Within r²SCAN, SrThF6 in R-3 is found to have a D_calc of 3.568 g/cm³, an average nearest-neighbour interatomic distance of 2.260 angstrom, a unit-cell parameter a of 6.584 angstrom, a c-axis lattice parameter of 16.13 angstrom and a mean bond length between the F site and its 2 nearest neighbours of 2.328 angstrom.
Ga in Cmcm was studied in GGA-PBEsol (remark: doubtful), where its lattice parameter b equals 7.949 angstrom. Experiment gives Ga (Cmcm) a = 2.9, b = 8.13, c = 3.17 Å (257 K, diffraction, on the paper's own axes).
Within r²SCAN, ErRh3B in Pm-3m is found to have a ħω_p of 3.61 eV, a root mean square (RMS) electron velocity on the Fermi surface of 3.36 ×10⁵ m/s, a ρλ of 14.3 ×10⁻¹⁶ Ω m² and a charge-current spin polarization Pj of -27 %.
Within r²SCAN + SOC, Mn2Pd9Sb in P4/mmm is found to have a magnetocrystalline anisotropy K of -0.16 MJ/m³, an E_MCA of -0.092 meV per magnetic atom and a net spin magnetization of 0.62 T.
Conduction-band electrons in BiZn2VO6 in P-1 was studied in HSE06 + SOC, where its Seebeck coefficient (1e+18 cm⁻³ doping, 600 K) equals -784 μV/K, its Seebeck coefficient (1e+19 cm⁻³ doping, 600 K) equals -585 μV/K, its Seebeck coefficient (1e+20 cm⁻³ doping, 600 K) equals -387 μV/K and its Seebeck coefficient (1e+21 cm⁻³ doping, 600 K) equals -188 μV/K.
Ca2Zn2Sn in Cmmm was studied in r²SCAN, where its ΔHf equals -0.47 eV/atom.
Within GGA-PBEsol, Ge3Si in C2/m is found to have a lowest ω_opt(Γ) (< 0 if imaginary) of 62.93 cm⁻¹, a Tr(κL)/3 at 300 K of 41.54 W/mK and a directionally averaged lattice thermal conductivity at 300 K without isotope scattering of 47.27 W/mK.
MgCd3S4 in C2/m was studied in HSE, where its lowest ω_opt(Γ) (< 0 if imaginary) equals 71.73 cm⁻¹.
Within the learned potential PET-MAD, at its own relaxed structure and not DFT's, In10B11 in Cm is found to have a volume after relaxation with a machine learning potential of 17.66 Å³ per atom, an E_f (MLIP energies, MLIP-relaxed geometries) of 0.175 eV/atom and a MLIP energy above competing phases (MLIP-relaxed structures) of 175 meV/atom.
wurtzite ZnO in P63mc (+2.4% biaxial strain in the (10-10) plane) was studied in GGA-PBEsol, where its electron effective mass m* equals 0.13 m_0. Experiment gives unstrained ZnO (wurtzite, P63mc) an electron mass of 0.27 m_e.
Within r²SCAN, InAlO3 in Pnma (at a temperature of 300 K) is found to have an upper cut-off frequency enclosing 50% of the integrated spectral thermal conductivity κ(ω) for 100 nm grains of 89 cm⁻¹ and an upper cut-off frequency enclosing 90% of the integrated spectral thermal conductivity κ(ω) for 100 nm grains of 399 cm⁻¹.
Within r²SCAN+rVV10, C10H14O5 in P-1 is found to have a number of electrons in occupied 2p states per C atom of 2.7, an occupied C 2p band center relative to the valence band maximum of -5.02 eV, a number of electrons in occupied 1s states per H atom of 0.6, an occupied H 1s band center relative to the valence band maximum of -5.01 eV, a number of electrons in occupied 2p states per O atom of 4.6 and an occupied O 2p band center relative to the valence band maximum of -3.78 eV.
Within r²SCAN+rVV10, HgMn4S8 in P-1 is found to have a DOS at EF with SOC of 0.07 per eV per atom.
Within r²SCAN, Mg6Ni2In in Immm is found to have an elastic constant C11 of 88.9 GPa, an elastic constant C12 of 43.5 GPa, an elastic constant C13 of 25.2 GPa, an elastic constant C22 of 81.9 GPa, an elastic constant C23 of 30.7 GPa and an elastic constant C33 of 80.3 GPa.
Ga2AlBAs4 in P-42m was studied in HSE, where its calculated bandgap energy equals 1.18 eV.
V_Cu migration in triclinic CuWO4 in P-1 (ion charge: 2, path: the easiest) was studied in r²SCAN on a learned potential's paths, where its barrier height for migration equals 1.43 eV.
Within r²SCAN+rVV10, InSe(0001) (P63/mmc) on a hexagonal MnTe(0001) substrate is found to have a W_sep of 0.18 J m⁻², a shortest nearest-neighbor distance across the interface of 4.00 angstrom and an interface dipole Δ of 0.12 eV.
Within r²SCAN+D3(BJ), Nb2Sn3S10 in C2/m is found to have an average layer-to-layer distance of 5.802 angstrom.
Within r²SCAN, YBi(BO3)2 in R-3 is found to have an electron polaron coupling constant α of 3.68, an Eb (electron polaron) of 215 meV, a polaron mass for electrons of 2.5 m_0, a Fröhlich α (holes) of 5.00, an Eb (hole polaron) of 298 meV and a polaron-renormalized hole effective mass of 8.1 m_0.
Within r²SCAN, Fe2Rh4Ir3 in C2/m is found to have a Vzz(Fe) of -0.32 ×10²¹ V/m².
Within r²SCAN, Au6Ga2Ge in C2/m is found to have an atomic volume of 18.2 Å³ per atom.
An Al vacancy in wurtzite AlAs in P63mc (under the most favorable growth conditions for the defect) was studied in r²SCAN with HSE06 band edges (remark: further charges may be stable), where its energy of formation for net charge -3 with the electron chemical potential at the VBM equals 6.37 eV.
AuInSe2 in P42/m was studied in r²SCAN+rVV10, where its dNN(Au–Se) equals 2.42 angstrom and its dNN(In–Se) equals 2.64 angstrom.
Within r²SCAN + SOC, Ni3Pt4Si in I4/mmm is found to have a net spin magnetization of 0.34 T.